DFT results

rhombohedral SrLaSbTe (No. 160), N_Te, growth conditions giving the lowest defect formation energy by r2SCAN+rVV10 with HSE06 band edges => defect formation energy at mid-gap 1.46 eV
B19 MoRh (Pmma) by PBEsol with the coupling to phonons => electronic specific heat coefficient γ 5.18 mJ/(mol K²)
tetragonal FeCo2Ir (No. 123) by DFT-r2SCAN => free-carrier plasma energy without interband screening 6.45 eV, minimum Drude plasma frequency over polarization directions 6.40 eV, lowest plasmon excitation energy 20.54 eV, negative of the ratio of the real to the imaginary part of the permittivity at 633 nm 0.33, absorptance averaged over the solar spectrum in the opaque limit 33 %, daylight transmittance of a 10 nm film 16 %
BaMoO3 (Cm) by r2SCAN+U shifted to the HSE06 gap => long-wavelength index of refraction 2.55, optical dielectric constant 6.50, refractive index at a wavelength of 589 nm 2.43, optical birefringence (λ → ∞) 0.372, birefringence value (Δn) at λ = 589 nm 0.519, direct absorption onset at α = 1 μm⁻¹ 1.16 eV
rhombohedral GeBiSe3 (No. 148), constrained to the SiBiSe3 lattice by optB88-vdW => calculated E_g 0.4 eV
Mg2Mo3O8 (P63mc), interstitial O by DFT-HSE06 (remark: further charges may be stable) => transition level ε(0/-) measured from the VBM 1.12 eV, transition level ε(0/-) measured down from the CBM 0.78 eV, transition level ε(-/2-) measured from the VBM 1.68 eV, transition level ε(-/2-) measured down from the CBM 0.23 eV
non-crystalline As27Sb23Se50 (at.%) by r2SCAN with HSE06's shift (remark: a learned potential made the glass) => refractive index (1550 nm) 3.314
tetragonal BaAg2SiS4 (No. 121) by G0W0 from r2SCAN (with r2SCAN's spin-orbit coupling added) => calculated minimum direct band gap (G0W0+SOC) 2.84 eV, calculated energy of the minimum direct gap above E_g in G₀W₀ with SO coupling 0.67 eV
tetragonal Ag2Cu2O3 (No. 141) by DFT-r2SCAN (remark: without LO-TO splitting) => ω_max(Γ) 640 1/cm
rhombohedral Cs4IrH6 (No. 167) by r2SCAN+rVV10 => EFG V_zz (H) 1.12 ×10²¹ V/m², EFG asymmetry parameter η at the H site 0.00, magnitude of the H quadrupole coupling constant 0.078 MHz, highest nuclear quadrupole resonance frequency of hydrogen 0.058 MHz
tetragonal BaAl2Ge2 (No. 139) by DFT-r2SCAN => reflectance at a wavelength of 450 nm 53 %, reflectance at a wavelength of 550 nm 54 %, reflectance at a wavelength of 633 nm 54 %, reflectance at a wavelength of 650 nm 54 %
BeZnSeTe (P3m1) by GLLB-SC => m_h* (harmonic average over directions) 0.362 mₑ
hexagonal Mo3VTe8 (No. 187), neutral v_Mo (site 1 of 2), 36-atom host supercell by DFT (LDA) (remark: doubtful: the moment doesn't fit the electron count, so bands are partly filled on this k-mesh) => net μ_spin per cell 2.612 μ_B, maximum site-projected spin moment 1.169 μ_B
zinc-blende cadmium(II) sulfide by PET-MAD-S 1.6+D3(BJ) (machine-learned potential) => average volume per atom 25 Å³/atom [measured: volume 24.81 Å³/atom (diffraction)]
trigonal SnPtS2Se2 (No. 164), ε_biax = +2% in the (0001) plane by rVV10 => lowest optical phonon frequency at Γ (imaginary shown as negative) 33.58 1/cm
hexagonal La2RhCuGe2 (No. 187) by DFT-r2SCAN => σ_abs/V for a small spherical nanoparticle in water at λ = 400–700 nm 21 μm²/μm³, σ_abs/V for a small spherical nanoparticle in water at λ = 700–1350 nm 5.3 μm²/μm³
L10 FeNi2Ga (No. 139) by PET-OMat-S (machine-learned potential) => C44 89.44 GPa, ν (Hill average) 0.342, v_L (polycrystal) 5.278 km s⁻¹, shear sound speed (polycrystalline) 2.587 km s⁻¹, Debye temperature (elastic) 380.7 K
orthorhombic HfZr2NiCu2Al3 (No. 38) by DFT-r2SCAN => absorptive part of the interband relative permittivity at 3 eV 13, absorptive part of the interband relative permittivity at 5 eV 9.2
triclinic IrTe7Cl7 (No. 2), recoil-free γ-ray resonance absorption by iridium-193 by r2SCAN+rVV10 => iridium isomer shift referenced to metallic iridium -0.58 mm/s
β-tellurium trioxide, ε_biax = -3% in the (0001) plane by DFT-PBEsol (remark: doubtful: two programs disagree under PBEsol) => avg. in-plane stress (+ = tension) -4.531 GPa
BaAgIn2Ge (I4mm) by DFT-r2SCAN => absorptive part of the interband relative permittivity at 0.5 eV 49, absorptive part of the interband relative permittivity at 0.75 eV 22, absorptive part of the interband relative permittivity at 1 eV 13, absorptive part of the interband relative permittivity at 1.25 eV 16, absorptive part of the interband relative permittivity at 1.5 eV 21, absorptive part of the interband relative permittivity at 2 eV 34
diamond-cubic germanium, (In_Ge–S_Ge) defect complex by DFT-r2SCAN => binding energy of the complex (positive = bound) for In_Ge′ + S_Ge•• → (In_Ge-S_Ge)• 1.27 eV
LaI2Br (Cmcm) by DFT-r2SCAN => non-SOC r2SCAN band gap 2.64 eV
Nd2O2(CN2) (P-3m1) by DFT-r2SCAN => average volume per atom 16 Å³/atom
Au2Cu (Pnma) by DFT-r2SCAN => calculated E_g 0.0 eV
hexagonal Hf2Fe3Al (No. 194), Sc_Hf, 1-in-12 replacement by DFT-PBEsol => density of states within about 0.4 eV of the Fermi energy 0.668 states/eV per atom, spin polarization near the Fermi level 3.14 %, net μ_spin per cell 19.73 μ_B, maximum site-projected spin moment 1.434 μ_B
VMnGa5 (P4/mbm), double counting: fixed, bands: pbesol, kelvin: 600 by PBEsol+DMFT at 600 K with a fixed double counting => spectral weight on magnetic ions normalised to the total at the poorer edge of the DMFT energy gap, assigned 0 if there is no gap or a broad band sets it 0.00 %, mean long-time local moment on manganese in dynamical mean-field theory 2.43 μ_B
tetragonal Cs3Al12O4N10 (No. 111) by r2SCAN+rVV10 => enthalpy of formation -1.8 eV atom⁻¹
Ba7Pt3 (P63mc) by DFT-r2SCAN => orbital-resolved DOS at E_F for Ba 5d (eV⁻¹ per Ba atom) 0.65, orbital-resolved DOS at E_F for Pt 5d (eV⁻¹ per Pt atom) 0.089
HfAl3/GaP (100) by r2SCAN with HSE06 band edges (remark: this method failed its lab check) => barrier height Φ_Bn 1.10 eV, barrier height Φ_Bp 1.14 eV
triclinic C22H25Br2NO2S2Sn (No. 2) by HSE06+D3(BJ) => average volume per atom 11 Å³/atom
rhombohedral Gd2H4Se (No. 166) by DFT-HSE06 => calculated smallest direct gap 2.40 eV